Calculated properties

HSE06 gives the monoclinic Hg5S3Se2(100) surface (C2) (9.5-Å-thick slab) a computed band gap of 1.88 eV. HSE06 predicts that calcite-type GaBO3 (R-3c) has a computed band gap of 6.24 eV. HSE06 predicts that MgY2Ni (Cmmm) has a computed band gap of 0.00 eV. HISS gives monoclinic BiSnAg2In (C2/m) a computed band gap of 0.00 eV. HSE06 predicts that a random alloy of YTi0.5Cr0.5O3 (Pnma) has a computed band gap of 2.11 eV. HSE06 gives monoclinic LiBrF4 (C2/c) a computed band gap of 4.89 eV. evGW@r2SCAN predicts that orthorhombic Mg2SbAs3 (Cmc2_1) has a computed band gap of 1.35 eV. HSE06 gives rhombohedral CoNiGe2Si2 (R3m) a computed band gap of 0.00 eV. PBEsol gives the tetragonal GaBaSbF(100) surface (P4/nmm) (9.6-Å-thick slab) a computed band gap of 0.30 eV. HSE06 gives triclinic Pt5HgBa12O18 (P-1) a computed band gap of 1.14 eV. HSE06 predicts that cubic Zn4MoTi (F-43m) has a computed band gap of 0.00 eV. HISS+SOC predicts that TiPtRhZn (I-4m2) (on the lattice of TiPtNiZn) has a computed band gap of 0.00 eV. Measurements on BaSi2 (Pnma) find a band gap of 1.24 eV (diffuse reflectance). vdW-DF-C09 predicts that trigonal BaSi2 has a computed band gap of 0.00 eV. In experiments on CdTe (P63mc), the band gap is 1.47 eV (film, UV-Vis absorption). HSE06 predicts that wurtzite CdTe (P6_3mc) has a computed band gap of 1.54 eV. HSE06+D3(BJ) gives monoclinic PSeCl (P2_1/m) a computed band gap of 1.01 eV. HSE06 predicts that YbSnF6 (R-3) has a computed band gap of 0.43 eV. HSE06 predicts that Cd2ZnSe2S (Cmc21) has a computed band gap of 2.02 eV. HSE06 predicts that orthorhombic PdY2O4 (Pbca) has a computed band gap of 1.92 eV. r2SCAN gives orthorhombic ZnCuSr6 (Amm2) a computed band gap of 0.00 eV. r2SCAN predicts that tetragonal Ir5RuMg2B2 (P4/mbm) has a computed band gap of 0.00 eV. HSE06 gives a configurationally random alloy of V0.5Ti0.5O2 (C2/m) a computed band gap of 2.20 eV. As measured, TaN (NaCl type, Fm-3m) at ambient pressure has a band gap of 0 eV (a metal, no gap). HSE06 gives δ-TaN (Fm-3m) (external pressure of 7.5 GPa) a computed band gap of 0.00 eV. HSE06 gives tetragonal CdBeSiO4 (I-4) a computed band gap of 4.83 eV. HSE06 predicts that CuCrSe2 (R3m) has a computed band gap of 0.93 eV. HSE06 predicts that monoclinic PaCr2Se6 (C2/m) has a computed band gap of 0.00 eV. r2SCAN+D3(BJ) predicts that Y5RuAl4 (P4/mmm) (on the lattice of Sc5RuAl4) has a computed band gap of 0.00 eV. HSE06 predicts that rhombohedral RhAgS2 (R-3m) has a computed band gap of 1.72 eV. HSE06+D3(BJ) gives rhombohedral In5N4 (R-3m) a computed band gap of 0.00 eV. HSE06 gives tetragonal SnRuMg (I4mm) a computed band gap of 0.11 eV. When AuTeI (P21/c) is measured, the optical gap is 0.9 eV (approximate value, spectral reflectance). HSE06 with spin-orbit coupling gives monoclinic AuTeI (P2_1/c) (lattice parameters and atomic positions from r2SCAN+rVV10) a computed band gap of 1.15 eV. r2SCAN predicts that rhombohedral MgYNaTeSe2 (R3m) has a computed band gap of 1.76 eV. PBEsol+SOC predicts that tetragonal ZnIrCu2 (P4/mmm) has a computed band gap of 0.00 eV.